First-principles data

Compound; Symmetry; Case; Method; Remark; Result; measured
CoRhF6; C2, No. 5; -; r²SCAN+U; -; "elastic constant (C11) 95.2 GPa; elastic constant (C12) 43.1 GPa; elastic constant (C13) 55.6 GPa; elastic constant (C22) 107 GPa; elastic constant (C23) 55.9 GPa; elastic constant (C33) 125 GPa"; -
15R-ZnS; -; +4.5% (0001) biaxial strain, out-of-plane dimension fixed; DFT-LDA; -; "energy relative to the unstrained cell 43.59 meV/atom; mean in-plane stress, positive in tension 7.509 GPa"; -
CdGeTeO6; P312, No. 149; -; r²SCAN; -; formation energy -1.44 eV/atom; -
PbTe; P63/mmc, No. 194; +1.6% uniaxial strain parallel to [11-20]; HSE; -; volume 35.4 Å³/atom; unstrained PbTe (Fm-3m): volume 33.73 Å³/atom (diffraction)
CuSeO4; P21/m, No. 11; -; HSE; -; calculated least direct gap 3.86 eV; -
MgNi4O8; R-3m, No. 166; -; HSE; -; formation energy -1.19 eV/atom; -
Tl3SnBr6; R-3; -; r²SCAN+rVV10; -; formation energy -0.85 eV/atom; -
La2Y2Ag; I4/mmm, No. 139; -; r²SCAN; -; "nearest neighbours (Y–Ag) 3.15 Å; nearest neighbours (La–La) 3.69 Å"; -
CoHfTe2; Cmce; -; r²SCAN+rVV10; -; "states at the Fermi level per eV per atom of its element (Co 3d) 0.43; states at the Fermi level per eV per atom of its element (Hf 5d) 0.16; states at the Fermi level per eV per atom of its element (Te 5s) 0.003; states at the Fermi level per eV per atom of its element (Te 5p) 0.13"; -
Ni5RhIn3Sn3; Pmm2; -; r²SCAN; -; states at Fermi level with spin-orbit coupling 0.52 per eV per atom; -
LaSc2Co; P4/mmm, No. 123; -; r²SCAN; -; "width of hyperbolic range 0.00 eV; mean interband ε2 from 800 to 2500 nm 30"; -
ScHf3Pt4; Pm, No. 6; -; r²SCAN; -; "shear modulus 43.5 GPa; Young's modulus 120 GPa; Poisson ratio 0.38; density 15.2 g/cm³; hydrostatic bulk modulus 167 GPa; universal anisotropy index 0.91"; -
CsK(BF4)2; R-3m, No. 166; -; r²SCAN; -; "quadrupole coupling size (K) 2.33 MHz; highest NQR line (K) 1.17 MHz; field gradient Vzz (B) -0.077 ×10²¹ V/m²; field gradient's asymmetry (B) 0.00; quadrupole coupling size (B) 0.075 MHz; highest NQR line (B) 0.038 MHz"; -
SmVO4; I41/a, No. 88; -; r²SCAN; -; "hole mass (in the ab plane) 2.4 m_e; hole mass (along c) 7.3 m_e"; -
Sr7Bi3O2; I4/mmm, No. 139; -; TM; -; density of states within about 0.4 eV of the Fermi level 0.409 states/eV per atom; -
La2Co3RuAs4; P-4m2, No. 115; -; r²SCAN; -; "mean Bader basin volume (La) 19.9 Å³; mean Bader basin volume (Co) 13.0 Å³; mean Bader basin volume (Ru) 18.1 Å³; mean Bader basin volume (As) 18.3 Å³"; -
Cd2HgZnTe4; P3m1; -; GLLB-SC; -; hole mass (harmonic mean over directions) 0.123 m_e; -
CaAg2V4O12; P4/nbm, No. 125; -; r²SCAN; without LO-TO splitting; highest zone-center phonon 941 cm-1; -
hexagonal indium nitride (10-10) covered by tetragonal zirconium trialuminide (001); -; -; r²SCAN+rVV10 with HSE06 band edges; this method failed a lab check: a barrier's change between two metals on one substrate; "electron barrier -0.711 eV; hole barrier 1.40 eV"; -
Sr3NbO6; P21/c, No. 14; -; r²SCANh; -; formation energy -2.89 eV/atom; -
NiPt3; Pnma, No. 62; -; r²SCAN; -; "magnetisation 0.39 T; spin polarisation at Fermi level -43 %"; -
Pd3Ag2Sb2; R-3m, No. 166; -; r²SCAN; -; "plasma frequency 5.32 eV; rms Fermi velocity 9.88 ×10⁵ m/s; resistivity times mean free path 17.7 ×10⁻¹⁶ Ω m²; lowest plasma frequency 2.44 eV; highest plasma frequency 6.28 eV; resistivity times mean free path along best axis 12.8 ×10⁻¹⁶ Ω m²"; -
VP2O7; Fdd2; -; r²SCAN+U; without LO-TO splitting; highest zone-center phonon 1355 cm-1; -
TaMoFe4; P-3m1; -; r²SCAN; -; "nearest neighbours (Fe–Fe) 2.38 Å; nearest neighbours (Mo–Fe) 2.74 Å; nearest neighbours (Ta–Fe) 2.80 Å"; -